With SevenNet-l3i5 (machine-learned potential), we obtain for ZnO2 [Pa-3] (-1.5% biaxial strain in the (001) plane) a cell volume per atom of 10.0 Å³/atom.
Calculations on K2S2O5 [P2_1/m, no. 11] (-2.25% biaxial strain parallel to (001)) with HSE06 yield a cell volume per atom of 18.1 Å³/atom. Experimentally, unstrained K2S2O5 (P21/m) has a volume of 17.50 Å³/atom (diffraction).
Calculations on MgZrZn2 [P4/mmm, no. 123] with r2SCAN yield a cell volume per atom of 17.8 Å³/atom.
With PBEsol, we obtain for IrCu2Al4 [Cmmm, no. 65] a cell volume per atom of 14.3 Å³/atom.
Calculations on Ni2GaSnAl [P2/c] (2 + 2 superlattice) with r2SCAN+rVV10 yield a cell volume per atom of 14.8 Å³/atom.
Calculations on ordered PbI0.75Br1.25 [P3m1, no. 156] with r2SCAN+rVV10 yield a cell volume per atom of 37.7 Å³/atom.
Calculations on PtAgF6 [R-3] with r2SCAN yield a cell volume per atom of 13.6 Å³/atom.
With r2SCAN, we obtain for MnSiP5 [C2/m, no. 12] a cell volume per atom of 15.1 Å³/atom.
With r2SCAN+rVV10, we obtain for CsMnBi [P4/nmm, no. 129] a cell volume per atom of 35.1 Å³/atom.
Calculations on BaAu2SnTe4 [I222, no. 23] with r2SCAN+rVV10 yield a cell volume per atom of 34.2 Å³/atom.
With r2SCAN, we obtain for ordered Cd0.5Mg0.5S [Pmn2_1, no. 31] (uniaxially strained by +1.2% along [001]) a cell volume per atom of 24.0 Å³/atom.
With r2SCAN, we obtain for ScBi2SbS6 [P1, no. 1] (uniaxially strained by +1.2% along [001]) a cell volume per atom of 26.6 Å³/atom.
Calculations on AlRuO3 [P2_12_12, no. 18] with r2SCAN yield a cell volume per atom of 9.2 Å³/atom.
Calculations on CuAl3 [P63/mmc] with r2SCAN yield a cell volume per atom of 15.4 Å³/atom.
With r2SCAN, we obtain for MgHfCoIr [F-43m, no. 216] a cell volume per atom of 15.4 Å³/atom.
Calculations on Be3HgZn3S7 [R3m, no. 160] with PET-OMat-S (machine-learned potential) yield a cell volume per atom of 18.5 Å³/atom.